r2SCAN shifted to the HSE06 gap run on Li2AuNpO6 (space group C2/m) finished: refractive index in the long-wavelength limit = 2.28, clamped-ion dielectric permittivity ε(∞) = 5.22, refractive index at 589 nm = 2.48, Δn(λ → ∞) = 0.295, 589 nm birefringence = 0.434, photon energy at which the direct absorption coefficient reaches 1 μm⁻¹ = 2.30 eV
r2SCAN+rVV10 shifted to the HSE06 gap run on C3H4CdIN3S (space group P2_1/c) finished: refractive index in the long-wavelength limit = 1.85, clamped-ion dielectric permittivity ε(∞) = 3.42, refractive index at 589 nm = 1.90, Δn(λ → ∞) = 0.143, 589 nm birefringence = 0.156, reciprocal dispersive power = 25
r2SCAN shifted to the HSE06 gap run on CaZrTi2O7 (space group C2/c) finished: refractive index in the long-wavelength limit = 2.16, clamped-ion dielectric permittivity ε(∞) = 4.65, refractive index at 589 nm = 2.22, Δn(λ → ∞) = 0.104, 589 nm birefringence = 0.112, reciprocal dispersive power = 27
r2SCAN+rVV10 shifted to the HSE06 gap run on C12H8Cl2CoN4S2 (space group P-1) finished: refractive index in the long-wavelength limit = 1.86, clamped-ion dielectric permittivity ε(∞) = 3.47, refractive index at 589 nm = 1.92, Δn(λ → ∞) = 0.288, 589 nm birefringence = 0.344, reciprocal dispersive power = 15
r2SCAN+U shifted to the HSE06 gap run on Ca4MnO5 (space group I4/m) finished: refractive index in the long-wavelength limit = 1.87, clamped-ion dielectric permittivity ε(∞) = 3.50, refractive index at 589 nm = 1.90, Δn(λ → ∞) = 0.007, 589 nm birefringence = 0.008, reciprocal dispersive power = 39
r2SCAN+rVV10 shifted to the HSE06 gap run on C12H14O6 (space group P2_1/c) finished: refractive index in the long-wavelength limit = 1.74, clamped-ion dielectric permittivity ε(∞) = 3.04, refractive index at 589 nm = 1.81, Δn(λ → ∞) = 0.265, 589 nm birefringence = 0.340, reciprocal dispersive power = 11
r2SCAN+U+rVV10 shifted to the HSE06 gap run on RbBiMnCl6 (space group P-31c) finished: refractive index in the long-wavelength limit = 1.80, clamped-ion dielectric permittivity ε(∞) = 3.25, refractive index at 589 nm = 1.85, Δn(λ → ∞) = 0.043, 589 nm birefringence = 0.050, reciprocal dispersive power = 25
r2SCAN+rVV10 shifted to the HSE06 gap run on PHS2 (space group Pna2_1) finished: refractive index in the long-wavelength limit = 2.27, clamped-ion dielectric permittivity ε(∞) = 5.15, refractive index at 589 nm = 2.38, Δn(λ → ∞) = 0.222, 589 nm birefringence = 0.260, reciprocal dispersive power = 16
r2SCAN shifted to the HSE06 gap with spin–orbit coupling run on PbSe (space group Cm) finished: refractive index in the long-wavelength limit = 3.66, clamped-ion dielectric permittivity ε(∞) = 13.4, refractive index at 589 nm = 4.50, Δn(λ → ∞) = 0.374, 589 nm birefringence = 0.263, photon energy at which the direct absorption coefficient reaches 1 μm⁻¹ = 1.10 eV; vs measured: PbSe (Fm-3m): refractive index 4.65 (at 1240 nm), electronic permittivity 22.9
r2SCAN+U shifted to the HSE06 gap run on MnHfTiO6 (space group P4_2nm) finished: refractive index in the long-wavelength limit = 2.40, clamped-ion dielectric permittivity ε(∞) = 5.74, refractive index at 589 nm = 2.53, Δn(λ → ∞) = 0.127, 589 nm birefringence = 0.131, photon energy at which the direct absorption coefficient reaches 1 μm⁻¹ = 3.13 eV
r2SCAN shifted to the HSE06 gap run on TlCrAsO6 (space group C2) finished: refractive index in the long-wavelength limit = 2.39, clamped-ion dielectric permittivity ε(∞) = 5.73, refractive index at 589 nm = 2.76, Δn(λ → ∞) = 0.244, 589 nm birefringence = 0.640, photon energy at which the direct absorption coefficient reaches 1 μm⁻¹ = 1.95 eV
r2SCAN+rVV10 shifted to the HSE06 gap run on SrHI2 (space group C2/m) finished: refractive index in the long-wavelength limit = 1.87, clamped-ion dielectric permittivity ε(∞) = 3.48, refractive index at 589 nm = 1.91, Δn(λ → ∞) = 0.044, 589 nm birefringence = 0.049, reciprocal dispersive power = 26
r2SCAN shifted to the HSE06 gap run on NaLaHgF6 (space group P3) finished: refractive index in the long-wavelength limit = 1.62, clamped-ion dielectric permittivity ε(∞) = 2.63, refractive index at 589 nm = 1.64, Δn(λ → ∞) = 0.013, 589 nm birefringence = 0.014, reciprocal dispersive power = 56
r2SCAN shifted to the HSE06 gap run on RbAsO2 (rubidium metaarsenite) (space group Pbcm) finished: refractive index in the long-wavelength limit = 1.75, clamped-ion dielectric permittivity ε(∞) = 3.05, refractive index at 589 nm = 1.78, Δn(λ → ∞) = 0.113, 589 nm birefringence = 0.127, reciprocal dispersive power = 32
r2SCAN+rVV10 shifted to the HSE06 gap run on Cs2HgZn2Se4 (space group C2/m) finished: refractive index in the long-wavelength limit = 2.40, clamped-ion dielectric permittivity ε(∞) = 5.76, refractive index at 589 nm = 2.61, Δn(λ → ∞) = 0.195, 589 nm birefringence = 0.269, photon energy at which the direct absorption coefficient reaches 1 μm⁻¹ = 2.50 eV
r2SCAN+U shifted to the HSE06 gap run on Cr2GeO4F2 (space group Pnma) finished: refractive index in the long-wavelength limit = 1.84, clamped-ion dielectric permittivity ε(∞) = 3.40, refractive index at 589 nm = 1.87, Δn(λ → ∞) = 0.060, 589 nm birefringence = 0.065, reciprocal dispersive power = 41